Al2Ge2O7 (space group C2/c), F on O's site, site 4e at 0 0.67 0.25, in the growth that favours it most / r2SCAN with HSE06 band edges / formation energy at the VBM for charge state +1 -1.66 eV / formation energy at the VBM for charge state 0 2.65 eV / formation energy at the VBM for charge state -1 6.06 eV
Ta2AlC MAX phase / rVV10 / isotropic modulus of rigidity 120 GPa / E_iso 298 GPa / Poisson's ratio (polycrystalline average) 0.243 / single-crystal elastic constant C11 330 GPa / single-crystal elastic constant C12 119 GPa / single-crystal elastic constant C13 129 GPa [experiment: shear modulus = 121 GPa (polycrystal, experiment), Young's modulus = 292 GPa (211 MAX phase), Poisson's ratio = 0.2 (211 MAX phase)]
Zr3O2 (space group R-3c, no. 167), (10-11) facet, 11.5 Å thick / PBEsol / mean density of states in a window of roughly ±0.2 eV centred on EF 0.543 states/eV per atom
Ti10Ga6C (space group P-31m, no. 162), neutral C vacancy defect, C-rich conditions / r2SCAN / energy of formation with atoms fixed at their unrelaxed positions 2.61 eV / ΔM_tot 0.0 μB
ScMn6Sn4Ge2 (space group Amm2, no. 38) / r2SCAN / nearest-neighbour bond length d(Mn–Ge) 2.57 Å / nearest-neighbour bond length d(Mn–Sn) 2.77 Å / nearest-neighbour bond length d(Sc–Sn) 2.89 Å
Fr2PdO2 (space group Immm, no. 71) / r2SCAN / electric field gradient (EFG) Vzz at francium nuclei -18.1 ×10²¹ V/m² / EFG asymmetry (Fr) 0.06 / electric field gradient (EFG) Vzz at oxygen nuclei -9.48 ×10²¹ V/m² / EFG asymmetry (O) 0.79 / absolute value of the nuclear quadrupole coupling constant of oxygen 5.87 MHz / highest nuclear quadrupole resonance frequency of oxygen 1.61 MHz
Rh3Zn (space group Pmmm) / BEEF-vdW / mean density of states in a window of roughly ±0.2 eV centred on EF 1.220 states/eV per atom / mean Fermi velocity ⟨vF⟩ 2.622 10⁵ m/s / direction-averaged ωp 4.834 eV / bulk resistivity × MFP, directional mean 7.824 10⁻¹⁶ Ω m²
Ga3AlBAs5 (space group Cm, no. 8), Ga-site Fe (site 2 of 3), 1 of 15 replaced / PBEsol (remark: doubtful: the moment doesn't fit the electron count, so bands are partly filled on this k-mesh) / total spin moment per cell 3.758 μB / maximum local spin moment 2.841 μB
Pd8Sn2Bi (space group C2/m) / r2SCAN / density of electronic states at εF 0.41 per eV per atom
BaSr2Au2 (space group P2_1/m, no. 11) / r2SCAN / heat of formation -0.66 eV atom⁻¹
Cu2ZnSiSe2S2 (space group C2, no. 5) / r2SCAN / nearest-neighbour bond length d(Si–S) 2.16 Å / nearest-neighbour bond length d(Cu–S) 2.27 Å / nearest-neighbour bond length d(Si–Se) 2.30 Å / nearest-neighbour bond length d(Zn–S) 2.37 Å
NbMo2Se4Te2 (space group P-6m2, no. 187), +1.6% strain along the [11-20] axis, no transverse cell relaxation / PBEsol+DMFT / highest long-lived on-site d-electron moment in the paramagnetic (PM) phase 0.277 μB / maximum short-time (τ = 0) d-shell moment 1.771 μB / quasiparticle mass renormalisation 1.125
V5GeSi2 (space group I4/mcm, no. 140) / r2SCAN / plasma frequency ωp 2.97 eV / square root of the mean-square Fermi velocity 2.85 ×10⁵ m/s / λ × ρ0 16.7 ×10⁻¹⁶ Ω m² / lowest free-carrier plasma energy 2.85 eV / max. plasma freq. 3.02 eV / electrical resistivity times electron mean free path (ρ·λ) for transport along the best axis 16.3 ×10⁻¹⁶ Ω m²
ZnIn2Te4 (zinc indium telluride) (space group I-42m, no. 121) / r2SCAN+rVV10 / nearest-neighbour bond length d(Zn–Te) 2.66 Å / nearest-neighbour bond length d(In–Te) 2.80 Å
Eu5Sn3S12 (space group Pmc2_1, no. 26) / r2SCAN / density of electronic states at εF 1.05 per eV per atom
Na2Pd(SeO4)2 (space group P-1) / r2SCAN / shear modulus 13.8 GPa / Young's modulus of elasticity 36.1 GPa / Poisson's ratio 0.31 / mass density 3.76 g/cm3 / bulk modulus under hydrostatic loading 29.4 GPa / universal anisotropy index A^U 1.3
SrSn3I8 (space group R-3m, no. 166) / r2SCAN+rVV10 / heat of formation -0.87 eV atom⁻¹
NbMnC (space group P-62m) / PET-OMat-S (machine-learned potential) / heat of formation -0.28 eV atom⁻¹
Zr3Ta (space group Pmmn) / r2SCAN / electric field gradient (EFG) Vzz at tantalum nuclei 6.19 ×10²¹ V/m² / EFG asymmetry (Ta) 0.82 / absolute value of the nuclear quadrupole coupling constant of tantalum 474 MHz / highest nuclear quadrupole resonance frequency of tantalum 94.3 MHz
Sr2CdO3 (space group I4/mmm, no. 139), external pressure of 8 GPa / PBEsol (remark: doubtful) / static dielectric constant 24.3
Y2Mo4O15 (space group P2_1/c, no. 14), O-site N, Wyckoff 4e, x = 0.26, y = 0.64, z = 0.38 / r2SCAN with HSE06 band edges (remark: further charges may be stable) / zero-phonon line for hole capture in charge state -1 2.48 eV / lattice relaxation energy for hole capture by the -1 charge state 0.90 eV / mean energy of the phonons coupled to hole capture by a centre of charge -1 68 meV / S (Huang–Rhys, lower bound) for h⁺ capture at q = -1 13.2 / classical barrier ΔEb for non-radiative hole capture in the -1 charge state 0.70 eV / Eem (radiative h⁺ capture, initial charge -1) 1.58 eV
YRu2P2 (space group I4/mmm, no. 139) / r2SCAN / elastic constant C11 347 GPa / elastic constant C12 133 GPa / elastic constant C13 94.8 GPa / elastic constant C33 238 GPa / elastic constant C44 94.6 GPa / elastic constant C66 158 GPa
Nb2Ru5Ge (space group Pbam) / r2SCAN / average Bader charge of Nb 1.36 e / average Bader charge of Ru -0.55 e / average Bader charge of Ge 0.04 e
ScMo (space group P4/nmm) / r2SCAN / interband contribution to ε2 at 0.5 eV 58 / interband contribution to ε2 at 0.75 eV 47 / interband contribution to ε2 at 1 eV 47 / interband contribution to ε2 at 1.25 eV 36 / interband contribution to ε2 at 1.5 eV 30 / interband contribution to ε2 at 2 eV 22
Cs2RbNbTe4 (space group I-42m, no. 121) / r2SCAN+rVV10 / me* (DOS) 0.94 m_0 / conduction-band effective DOS at 300 K 2.3e+19 per cm³ / E_CB2 − E_CB1 0.05 eV / hole effective mass mp* 1.1 m_0 / hole density-of-states effective mass 1.8 m_0 / effective density of states in the valence band at 300 K 6.1e+19 per cm³
Heusler CuAuZn2 (space group Fm-3m, no. 225), (110) facet, top layer CuAuZn2, then CuAuZn2 / r2SCAN / tensile surface stress τ averaged over in-plane directions 3.1 N/m
Pd2As (space group Amm2, no. 38) / r2SCAN / Re εr at 633 nm wavelength -6.0 / imaginary relative permittivity (2nk) at 633 nm 18
ErPt2 on Si(001) / r2SCAN / interface energy E_int -0.04 J m-2
SrCuScS3 (space group Cmcm, no. 63) / r2SCAN / nearest-neighbour bond length d(Cu–S) 2.29 Å / nearest-neighbour bond length d(Sc–S) 2.61 Å / nearest-neighbour bond length d(Sr–S) 2.96 Å
RbBiZnS3 (space group P2_1/m, no. 11) / r2SCAN+rVV10 / cell volume per atom 28.1 Å^3/atom
Mg5B6O2 (space group R-3m, no. 166), spin-orbit: if heavy / anisotropic Eliashberg theory in r2SCAN / anisotropic Eliashberg Tc (r2SCAN, with any spin-orbit correction) 32.5 K
Ca2Zr3O8 (space group C2/m, no. 12), interstitial Ca / r2SCAN with HSE06 band edges (remark: further charges may be stable) / zero-phonon line for hole capture in charge state +1 4.46 eV / lattice relaxation energy for hole capture by the +1 charge state 1.06 eV / mean energy of the phonons coupled to hole capture by a centre of charge +1 63 meV / S (Huang–Rhys, lower bound) for h⁺ capture at q = +1 16.7 / classical barrier ΔEb for non-radiative hole capture in the +1 charge state 2.73 eV / Eem (radiative h⁺ capture, initial charge +1) 3.40 eV